[r2SCAN] Pb2InTaO6 (R3): magnetic moment per atom = 0.00 μ_B/atom
[PBEsol] wurtzite GaN (P63mc), -3% biaxial strain in the (0001) plane: elastic constant C33 = 450.9 GPa, elastic constant C44 = 84.99 GPa, energy difference ΔE with respect to the unstrained lattice = 30.95 meV per atom, isotropic Poisson ratio (VRH) = 0.296, vL (polycrystal) = 7.623 km/s, polycrystalline transverse sound velocity = 4.107 km/s; vs experiment: unstrained GaN (P63mc): Poisson's ratio 0.255 (isotropic average of measured elastic constants), longitudinal speed of sound 7.799 km/s (single crystal, average of measured single-crystal elastic constants), transverse speed of sound 4.44 km/s (from the single-crystal elastic constants); unstrained GaN (wurtzite, P63mc): C33 387 GPa (300 K), C44 105 GPa (single crystal, bulk)
[PBE] Nb7Rh (Pm-3): density ρ = 8.76 g/cm³, E_compound − E_competing phases = 55 meV per atom, energy of cohesion = 6.93 eV/atom, density of states at the Fermi energy = 1.18 per eV per atom
[r2SCAN with spin-orbit coupling] rhombohedral antimony telluride: E_inv (r2SCAN, negative for inverted bands) = -0.33 eV
[r2SCAN] TlFeO2 (I-42d): electron density-of-states effective mass = 2.92 mₑ, smallest principal value of the conduction-band effective mass tensor = 0.65 mₑ, heaviest principal electron mass = 3.16 mₑ, energy separation to the next conduction band at the CBM = 0.44 eV, valence-band DOS effective mass = 5.72 mₑ, minimum eigenvalue of the hole effective-mass tensor = 1.44 mₑ
[PBEsol] B20 ruthenium monosilicide: lowest optical phonon frequency at Γ (imaginary shown as negative) = 163.1 cm⁻¹, lattice thermal conductivity at 300 K, averaged over x, y and z = 15.12 W/m-K, mean κ_lat of the monoisotopic crystal at T = 300 K = 15.73 W/m-K
[PBEsol] hexagonal zinc sulfide, -3% biaxial strain in the (0001) plane: unit-cell parameter a = 3.665 Å, lattice parameter c = 6.327 Å, density ρ = 4.396 g/cm³, avg. NN distance rNN = 2.284 Å, shortest bond length from S to its first coordination sphere = 2.284 Å, maximum first-shell S–neighbour separation r_max = 2.303 Å; vs experiment: unstrained ZnS (P63mc): a = 3.823 Å (298 K, powder X-ray diffraction); unstrained ZnS (wurtzite 2H, P63mc): density 4.09 g/cm³ (X-ray density)
[r2SCAN] LuNiSi (P-62m): density ρ = 9.26 g/cm³, energy of cohesion = 5.31 eV/atom, density of states at the Fermi energy = 0.31 per eV per atom
[PBE] KInTe2 (I-42d): mean atomic volume = 42.7 Å^3/atom; vs experiment: KInTe2 (I4/mcm): volume 33.53 Å³/atom (diffraction)
[r2SCAN] RuIrAgCu (P3m1): mean density of states in a window of roughly ±0.2 eV centred on EF = 0.740 states/eV per atom, Fermi velocity averaged over the Fermi surface = 4.843 10⁵ m/s, VRH shear modulus G = 82.21 GPa, modulus of elasticity (Hill average) = 217.6 GPa, elastic constant C11 = 400.5 GPa, elastic constant C12 = 154.4 GPa
[r2SCAN] Sr4NiPdCu2 (P-6m2): magnetic moment per atom = 0.00 μ_B/atom
[PBEsol] NaCu3S2 (P-42m), compare: mixture: PBEsol equilibrium volume = 20.54 Å^3/atom, PBEsol formation energy = -0.366 eV/atom
[PBE] Na2GaH5 (C2/m): density ρ = 1.67 g/cm³, E_compound − E_competing phases = 32 meV per atom, energy of cohesion = 2.11 eV/atom
[r2SCAN+D4] Ir3Se2Br5 (P3): density ρ = 7.69 g/cm³, E_compound − E_competing phases = 47 meV per atom
[r2SCAN] Fe3MoO6 (R3): formation enthalpy = -1.71 eV/atom
[vdW-DF] NiSi2 (Fm-3m), -0.75% uniaxial strain along [001]: mean density of states in a window of roughly ±0.2 eV centred on EF = 0.313 states/eV per atom, Fermi velocity averaged over the Fermi surface = 7.199 10⁵ m/s, energy difference ΔE with respect to the unstrained lattice = 0.140 meV per atom, applied uniaxial stress (σ > 0 for tension) = -0.406 GPa
[PBE] CsV2Se4 (P-1): formation enthalpy = -0.89 eV/atom
[r2SCAN+rVV10] rock-salt SnS (Fm-3m): magnetic moment per atom = 0.00 μ_B/atom
[PBE] Ti2SnO6 (C222), on the lattice of Ti2GeO6: computed lowest direct bandgap = 3.648 eV
[r2SCAN+rVV10] Li2InSn (P4/mmm): mean atomic volume = 19.4 Å^3/atom
[HSE06] thallium monosulfide (Cmce): computed smallest direct band-gap energy Eg,dir = 0.95 eV; vs experiment: TlS (TlS II, α-NaFeO2 type, R-3m): optical gap 1.0 eV (298 K, high-pressure phase retained at ambient pressure, uncertainty 0.1 eV, optical absorption)
[r2SCAN] β-hafnium oxide phosphate: mean atomic volume = 13.1 Å^3/atom
[r2SCAN+U] BaSr3Fe4O11 (Cmmm): density ρ = 5.61 g/cm³, E_compound − E_competing phases = 5 meV per atom
[PBEsol] cadmium cyanamide (R-3m), at 20 GPa: lowest optical phonon frequency at Γ (imaginary shown as negative) = 259.2 cm⁻¹
[PBEsol] 2H-LiNbS2, at 12 GPa: effective mass of electrons = 0.46 mₑ
[HSE06] RbV2HS2 (P4/mmm): computed smallest direct band-gap energy Eg,dir = 2.16 eV, density ρ = 3.76 g/cm³
[DD-r2SCANH with spin-orbit coupling] MgTi2O2(AsO4)2 (P21/c): computed Eg = 6.43 eV
[r2SCAN+rVV10] ThRhAs (F-43m): bulk modulus = 133 GPa
[r2SCAN+U] Na2Mn3(AsO4)3 (C2/c) (remark: the magnetic order is undecided): maximum local magnetic moment = 4.24 Bohr magnetons, spontaneous magnetization = 0.67 T, magnitude of the spin polarisation of the Fermi-level density of states = 100 %, lowest energy among non-FM spin configurations, referenced to FM = 1 meV per magnetic atom
[HSE06 with spin-orbit coupling] NaBi2H2I (P-3m1): energy gap Eg from HSE06 with spin-orbit interaction = 0.49 eV, topologically nontrivial band gap calculated with HSE06 = 0.49 eV
[r2SCAN+rVV10, for the best-conducting or the mean polarisation] SrAc2Te2Se (Immm): lowest plasmon energy (best-conducting or mean polarization) = 1.89 eV
[r2SCAN+rVV10] half-Heusler ZrCoSb: density ρ = 8.17 g/cm³, E_compound − E_competing phases = -219 meV per atom, energy of cohesion = 5.37 eV/atom